r2SCAN predicts that a chemically disordered alloy of BaMoxW1−xO4 (x = 0.1) (I4_1/a) has a mixing energy of 0.0 meV atom⁻¹, a ΔH_mix/[x(1 − x)] of 0.002 eV per shared site, a theoretical density of 6.19 g/cm³ and a volume in excess of the Vegard's law prediction of 0.0 %.
r²SCAN + SOC gives LiCuGeS3 (P2_1/m) a magnitude of the valence-band spin splitting of 0.00 meV, a linear spin-splitting coefficient for holes of 0.00 eV Å, a spin splitting of the conduction band of 0.00 meV and a linear spin-splitting coefficient of the conduction band of 0.00 eV Å.
PBEsol predicts that BaCuBi (P6_3/mmc) has an atomic volume of 29.9 Å³ per atom. As measured, it has a volume of 30.43 Å³/atom (diffraction).
r2SCAN predicts that LiBa2NpO6 (C2/m) has a distance to the convex hull of 0.0 meV atom⁻¹, a cohesive energy of the solid of 5.65 eV per atom, a theoretical density of 6.94 g/cm³ and a DFT+SOC formation energy of -2.985 eV per atom.
PBEsol predicts that NaLiSnO3 (C2) has a formation energy of -1.75 eV per atom.
LDA predicts that CdY (Pm-3m) (on the lattice of ZnY) has a DOS near E_F (about ±0.2 eV) of 1.349 states/eV per atom and an avg. Fermi velocity v_F of 2.466 10⁵ m/s.
r²SCAN+U predicts that CsFeO2 (C2/c) has a net magnetization of 0.00 μB/atom.
r2SCAN gives MgTiRhAl (F-43m) a vibrational free energy at 50 K of 44 meV atom⁻¹, a vibrational free energy at 100 K of 42 meV atom⁻¹, a vibrational free energy at 200 K of 30 meV atom⁻¹, a vibrational free energy at 298 K of 8 meV atom⁻¹, a vibrational free energy at 600 K of -100 meV atom⁻¹ and a vibrational free energy at 1000 K of -301 meV atom⁻¹.
r2SCAN predicts that KInB2N2 (P31m) has a theoretical density of 2.68 g/cm³, an energy relative to competing phases of 76 meV atom⁻¹, a cohesive energy of the solid of 5.12 eV per atom and a DOS(E_F) of 0.21 per eV per atom.
r2SCAN predicts that Pd6SnBi2 (I4mm) has a shear modulus G of 29.8 GPa, an elastic modulus (E) of 81.6 GPa, a Poisson's ratio ν of 0.37, a theoretical density of 11.2 g/cm³, an inverse volume compressibility of 102 GPa and a universal anisotropic index of 0.58.
r²SCAN+rVV10 gives Zr3TiSe8 (R-3m) a calculated direct band gap of 0.23 eV.
r²SCAN+U gives La11V4O26 (P-1) a second-order elastic constant C45 of -2.0 GPa, a second-order elastic constant C46 of 1.2 GPa and a second-order elastic constant C56 of -9.6 GPa.
PBEsol predicts that CrCoGa (I4mm) has an atomic volume of 11.5 Å³ per atom.
r2SCAN predicts that Nb2IrPd (P4/mmm) has an average net Bader charge per Nb atom of 1.06 e, an average net Bader charge per Ir atom of -1.21 e and an average net Bader charge per Pd atom of -0.91 e.
r2SCAN predicts that Ca2Pt2Zn15 (R-3m) has an imaginary part of the interband dielectric function at 3 eV of 11 and an imaginary part of the interband dielectric function at 5 eV of 5.4.
HSE06 predicts that CsTc(O2)2NCl (P2_12_12_1) has a calculated E_g of 4.17 eV.
r²SCAN with HSE06 band edges gives a nitrogen-on-germanium antisite defect (N_Ge) in MgGeN2 (I-42d) a full width at half maximum of the emission band at 300 K for hole capture at charge 0 of 0.52 eV.
r2SCAN predicts that the (001) surface of orthorhombic CaZrO3 (Pnma) has an energy of adsorption of CO at a metal or metalloid ion site of -0.37 eV.
r²SCAN+U gives BaMnO3 (P6_3cm) an atomic volume of 13.8 Å³ per atom. In experiments on it, the volume is 13.46 Å³/atom (diffraction).
EAM (force field) gives Au6Al (R-3) (at 10 GPa) an atomic volume of 16.2 Å³ per atom.
r2SCAN predicts that V5Si4(021) surface (Pnma) has an E_surf of 2.08 J/m^2.
WC gives HfRu2B2 (I4/mmm) a DOS near E_F (about ±0.2 eV) of 0.605 states/eV per atom.
mBEEF gives La4Pd2Ag5 (P2/m) (remark: doubtful: it includes the strain energy of another functional's geometry) a formation energy of -0.51 eV per atom.
r²SCAN+U predicts that BaMgMnF7(10-3) surface (P2_1/c) (outermost layer a half-occupied layer of BaMgMnF7, subsurface BaMgMnF7 and BaMgMnF7) has an energy of occupied surface states above the valence band maximum of 0.32 eV and a direction-averaged surface stress (tensile positive) of 0.3 N/m.
r2SCAN gives HfAuIn (F-43m) a highest infrared-active longitudinal optical mode frequency of 169 cm-1.
HISS predicts that LaMnSbO6 (P312) has a calculated E_g of 4.87 eV.
PBEsol+DMFT at 600 K with a fixed double counting gives Sc2MnCo3 (P63/mmc) (double counting: fixed, bands: pbesol, kelvin: 600) a magnetic-ion character at the poorer band edge in DMFT, set to 0 if gapless or if a wide band determines the gap of 0.00 %.
r²SCAN+U predicts that SrCaMnNbO6 (I-4m2) has a valence-band separation E_v1 − E_v2 within the VBM spin channel of 1.86 eV.
r2SCAN gives Dy2Si2O7 (P-1) a second-order elastic constant C44 of 30.1 GPa, a second-order elastic constant C55 of 59.8 GPa, a second-order elastic constant C66 of 58.3 GPa, a second-order elastic constant C14 of -0.1 GPa, a second-order elastic constant C15 of -21.1 GPa and a second-order elastic constant C16 of -8.0 GPa.
r2SCAN predicts that Dy3PbC (Pm-3m) has a d_NN(Dy–C) of 2.45 Å and a d_NN(Dy–Pb) of 3.46 Å.
HSE06 gives Cs3OF (P2_1/m) a calculated E_g of 2.60 eV.
r²SCAN+SOC predicts that BaScAu2Ga2 (P-3m1) has a DOS near E_F (about ±0.2 eV) of 0.483 states/eV per atom.